DFT-PBEsol run on cadmium carbodiimide (space group R-3m, #166), uniaxial strain ε = +0.75% along [1-100] finished: atomic volume = 13.2 A^3/atom [measured: unstrained CdCN2 (R-3m): volume 13.10 Å³/atom (diffraction)]
HSE06+D3(BJ) run on C8H28F6N2O4V2 (space group P-1, #2), under 1 GPa finished: total magnetic moment per atom = 0.04 μB/atom
r²SCAN+SOC run on ZrNbV4 (space group Cm, #8) finished: density of states within about 0.4 eV of the Fermi energy = 1.521 states/eV per atom
DFT-HSE06 run on Na3Mg2MoO6 (space group C2/m, #12) finished: theoretical energy band gap = 1.98 eV
DFT-r2SCAN run on Tm2Fe12P7 (space group P-6, #174) finished: total magnetization excluding 4f moments = 0.00 μB per formula unit
r²SCAN+U shifted to the HSE06 gap run on KMnF6 (space group P-1) finished: theoretical onset–gap separation (E_onset − E_gap) = 0.06 eV, optical absorption edge at 10 μm⁻¹ (direct transitions only) = 2.02 eV, α_dir(589 nm) = 15 per μm, photovoltaic efficiency limit of a 0.5 μm film from direct optical transitions = 22.9 %
r²SCAN + SOC run on tripotassium phosphide (space group P63/mmc, #194) finished: valence-band spin splitting Δ_v = 0.00 meV, valence-band linear Rashba/Dresselhaus spin-splitting coefficient = 0.00 eV Å, conduction-band spin splitting Δ_c = 0.00 meV, coefficient α of the linear-in-k spin splitting in the conduction band = 0.00 eV Å
DFT-r2SCAN run on TmAuSn (space group F-43m) finished: stiffness coefficient c11 = 150 GPa, stiffness coefficient c12 = 67.0 GPa, stiffness coefficient c44 = 56.2 GPa